Cu3MgFe2O8 (space group R-3m) by r2SCAN+U → pressure coefficient dω/dp of the highest optical phonon 4.9 cm-1/GPa, Grueneisen coefficient of the highest-lying vibrational mode 1.39, minimum Grüneisen coefficient of vibrational modes with wavenumbers of at least 50 cm-1 -0.28, incompressibility 189 GPa
hexagonal MoAl₅ (space group P6₃22) by r²SCAN → pressure coefficient dω/dp of the highest optical phonon 4.4 cm-1/GPa, Grueneisen coefficient of the highest-lying vibrational mode 1.39, minimum Grüneisen coefficient of vibrational modes with wavenumbers of at least 50 cm-1 1.1, incompressibility 133 GPa
tetragonal Ba₄Sc₃O₁₀ (space group I4/mmm) by r²SCAN → pressure coefficient dω/dp of the highest optical phonon 8.0 cm-1/GPa, Grueneisen coefficient of the highest-lying vibrational mode 1.72, minimum Grüneisen coefficient of vibrational modes with wavenumbers of at least 50 cm-1 0.11, incompressibility 111 GPa
orthorhombic Ir₃Si₄ (space group Pnma) by r²SCAN → pressure coefficient dω/dp of the highest optical phonon 2.5 cm-1/GPa, Grueneisen coefficient of the highest-lying vibrational mode 1.10, minimum Grüneisen coefficient of vibrational modes with wavenumbers of at least 50 cm-1 1.1, incompressibility 216 GPa
hexagonal Sr₅Ir₃O₁₂ (space group P6̄2m) by r²SCAN → pressure coefficient dω/dp of the highest optical phonon 3.6 cm-1/GPa, Grueneisen coefficient of the highest-lying vibrational mode 0.67, minimum Grüneisen coefficient of vibrational modes with wavenumbers of at least 50 cm-1 0.4, incompressibility 123 GPa
tetragonal Ba₄Bi₂O (space group I4mm) by r2SCAN+rVV10 → pressure coefficient dω/dp of the highest optical phonon -8.1 cm-1/GPa, Grueneisen coefficient of the highest-lying vibrational mode -1.26, minimum Grüneisen coefficient of vibrational modes with wavenumbers of at least 50 cm-1 -1.26, incompressibility 34 GPa
triclinic LiAl(PO₄)(OH) (space group P1̄) by r²SCAN → pressure coefficient dω/dp of the highest optical phonon -4.3 cm-1/GPa, Grueneisen coefficient of the highest-lying vibrational mode -0.14, minimum Grüneisen coefficient of vibrational modes with wavenumbers of at least 50 cm-1 -0.15, incompressibility 116 GPa
tetragonal Al₂BiAs (space group I4̄2d) by r2SCAN+rVV10 → pressure coefficient dω/dp of the highest optical phonon 6.6 cm-1/GPa, Grueneisen coefficient of the highest-lying vibrational mode 1.11, minimum Grüneisen coefficient of vibrational modes with wavenumbers of at least 50 cm-1 -1.3, incompressibility 60 GPa
triclinic AgS₂O₇ (space group P1̄) by r²SCAN → pressure coefficient dω/dp of the highest optical phonon 7.5 cm-1/GPa, Grueneisen coefficient of the highest-lying vibrational mode 0.15, minimum Grüneisen coefficient of vibrational modes with wavenumbers of at least 50 cm-1 -1.2, incompressibility 27 GPa
cubic Cu₇Al (space group Fm3̄m) by r²SCAN → pressure coefficient dω/dp of the highest optical phonon 4.0 cm-1/GPa, Grueneisen coefficient of the highest-lying vibrational mode 1.95, minimum Grüneisen coefficient of vibrational modes with wavenumbers of at least 50 cm-1 1.5, incompressibility 156 GPa
orthorhombic RuIrO₄ (space group Cmmm) by r²SCAN → pressure coefficient dω/dp of the highest optical phonon 4.9 cm-1/GPa, Grueneisen coefficient of the highest-lying vibrational mode 1.91, minimum Grüneisen coefficient of vibrational modes with wavenumbers of at least 50 cm-1 -2.7, incompressibility 279 GPa
TiRu7O16 (space group Immm) by r²SCAN → pressure coefficient dω/dp of the highest optical phonon 4.8 cm-1/GPa, Grueneisen coefficient of the highest-lying vibrational mode 1.70, minimum Grüneisen coefficient of vibrational modes with wavenumbers of at least 50 cm-1 -3.5, incompressibility 258 GPa
Y3Zn11 (space group Immm) by r²SCAN → pressure coefficient dω/dp of the highest optical phonon 4.6 cm-1/GPa, Grueneisen coefficient of the highest-lying vibrational mode 1.73, minimum Grüneisen coefficient of vibrational modes with wavenumbers of at least 50 cm-1 1.4, incompressibility 84 GPa
La2MgNi2 (space group P4/mbm) by r²SCAN → pressure coefficient dω/dp of the highest optical phonon 3.5 cm-1/GPa, Grueneisen coefficient of the highest-lying vibrational mode 0.93, minimum Grüneisen coefficient of vibrational modes with wavenumbers of at least 50 cm-1 0.7, incompressibility 56 GPa
orthorhombic Sc₃ZrN₄ (space group Cmmm) by r²SCAN → pressure coefficient dω/dp of the highest optical phonon 3.7 cm-1/GPa, Grueneisen coefficient of the highest-lying vibrational mode 1.31, minimum Grüneisen coefficient of vibrational modes with wavenumbers of at least 50 cm-1 1.06, incompressibility 225 GPa
orthorhombic Ba₂In (space group Pnma) by r²SCAN → pressure coefficient dω/dp of the highest optical phonon 6.8 cm-1/GPa, Grueneisen coefficient of the highest-lying vibrational mode 0.90, minimum Grüneisen coefficient of vibrational modes with wavenumbers of at least 50 cm-1 -0.4, incompressibility 13 GPa
orthorhombic SnGe₃O₈ (space group Immm) by r²SCAN → pressure coefficient dω/dp of the highest optical phonon 5.7 cm-1/GPa, Grueneisen coefficient of the highest-lying vibrational mode 1.52, minimum Grüneisen coefficient of vibrational modes with wavenumbers of at least 50 cm-1 -3.5, incompressibility 228 GPa
hexagonal GdTa₇O₁₉ (space group P6̄c2) by r²SCAN → pressure coefficient dω/dp of the highest optical phonon 4.6 cm-1/GPa, Grueneisen coefficient of the highest-lying vibrational mode 0.93, minimum Grüneisen coefficient of vibrational modes with wavenumbers of at least 50 cm-1 -2.0, incompressibility 202 GPa
orthorhombic Fe₂Ni (space group Cmcm) by r²SCAN → pressure coefficient dω/dp of the highest optical phonon 3.2 cm-1/GPa, Grueneisen coefficient of the highest-lying vibrational mode 1.85, minimum Grüneisen coefficient of vibrational modes with wavenumbers of at least 50 cm-1 1.12, incompressibility 185 GPa; vs experimental value: Fe2Ni (alloy, Fm-3m): bulk modulus 101.6 GPa (298 K, adiabatic)
PdSe (space group P42/m) by r²SCAN → pressure coefficient dω/dp of the highest optical phonon 3.5 cm-1/GPa, Grueneisen coefficient of the highest-lying vibrational mode 1.39, minimum Grüneisen coefficient of vibrational modes with wavenumbers of at least 50 cm-1 -0.5, incompressibility 103 GPa
MnSb2S4 (space group Pnma) by r²SCAN → pressure coefficient dω/dp of the highest optical phonon 0.2 cm-1/GPa, Grueneisen coefficient of the highest-lying vibrational mode 0.02, minimum Grüneisen coefficient of vibrational modes with wavenumbers of at least 50 cm-1 -0.29, incompressibility 27 GPa
In2Se3 (space group Imm2) by r2SCAN+rVV10 → pressure coefficient dω/dp of the highest optical phonon 4.7 cm-1/GPa, Grueneisen coefficient of the highest-lying vibrational mode 0.58, minimum Grüneisen coefficient of vibrational modes with wavenumbers of at least 50 cm-1 -0.1, incompressibility 29 GPa; vs experimental value: In2Se3 (beta' (monoclinic, layered), C2/m): bulk modulus 41.7 GPa (powder, synchrotron XRD in diamond anvil cell)
CuPt-ordered Ga2AsP (space group R3m) by r²SCAN → pressure coefficient dω/dp of the highest optical phonon 5.5 cm-1/GPa, Grueneisen coefficient of the highest-lying vibrational mode 1.22, minimum Grüneisen coefficient of vibrational modes with wavenumbers of at least 50 cm-1 -0.9, incompressibility 80 GPa
wurtzite BAs (space group P63mc) by r²SCAN → pressure coefficient dω/dp of the highest optical phonon 5.9 cm-1/GPa, Grueneisen coefficient of the highest-lying vibrational mode 1.18, minimum Grüneisen coefficient of vibrational modes with wavenumbers of at least 50 cm-1 -0.1, incompressibility 141 GPa; vs experimental value: BAs (zinc blende, F-43m): bulk modulus 148 GPa
L12 NbIr₃ by r²SCAN → pressure coefficient dω/dp of the highest optical phonon 1.5 cm-1/GPa, Grueneisen coefficient of the highest-lying vibrational mode 3.00, minimum Grüneisen coefficient of vibrational modes with wavenumbers of at least 50 cm-1 2.7, incompressibility 338 GPa
tetragonal SnGe₃ (space group P4̄m2) by r²SCAN → pressure coefficient dω/dp of the highest optical phonon 4.8 cm-1/GPa, Grueneisen coefficient of the highest-lying vibrational mode 1.12, minimum Grüneisen coefficient of vibrational modes with wavenumbers of at least 50 cm-1 -1.4, incompressibility 61 GPa
NiGa5 (space group I4/mcm) by r²SCAN → pressure coefficient dω/dp of the highest optical phonon 4.6 cm-1/GPa, Grueneisen coefficient of the highest-lying vibrational mode 1.51, minimum Grüneisen coefficient of vibrational modes with wavenumbers of at least 50 cm-1 1.2, incompressibility 89 GPa
HfZr2C3 (space group P-3m1) by r²SCAN → pressure coefficient dω/dp of the highest optical phonon 3.2 cm-1/GPa, Grueneisen coefficient of the highest-lying vibrational mode 1.13, minimum Grüneisen coefficient of vibrational modes with wavenumbers of at least 50 cm-1 1.13, incompressibility 235 GPa
L21 ScPd₂In by r²SCAN → pressure coefficient dω/dp of the highest optical phonon 3.2 cm-1/GPa, Grueneisen coefficient of the highest-lying vibrational mode 2.02, minimum Grüneisen coefficient of vibrational modes with wavenumbers of at least 50 cm-1 2.02, incompressibility 132 GPa
monoclinic VTe₂ (space group C2/m) by r2SCAN+rVV10 → pressure coefficient dω/dp of the highest optical phonon 5.8 cm-1/GPa, Grueneisen coefficient of the highest-lying vibrational mode 0.73, minimum Grüneisen coefficient of vibrational modes with wavenumbers of at least 50 cm-1 0.4, incompressibility 35 GPa
trigonal ZnMnSe₂ (space group P3m1) by r²SCAN → pressure coefficient dω/dp of the highest optical phonon 5.7 cm-1/GPa, Grueneisen coefficient of the highest-lying vibrational mode 1.47, minimum Grüneisen coefficient of vibrational modes with wavenumbers of at least 50 cm-1 -1.9, incompressibility 57 GPa; vs experimental value: Zn0.5Mn0.5Se (alloy): bulk modulus 55 GPa (ultrasonic)
tetragonal Sr₂RhO₄ (space group I4₁/acd) by r²SCAN → pressure coefficient dω/dp of the highest optical phonon 8.8 cm-1/GPa, Grueneisen coefficient of the highest-lying vibrational mode 1.80, minimum Grüneisen coefficient of vibrational modes with wavenumbers of at least 50 cm-1 -0.2, incompressibility 137 GPa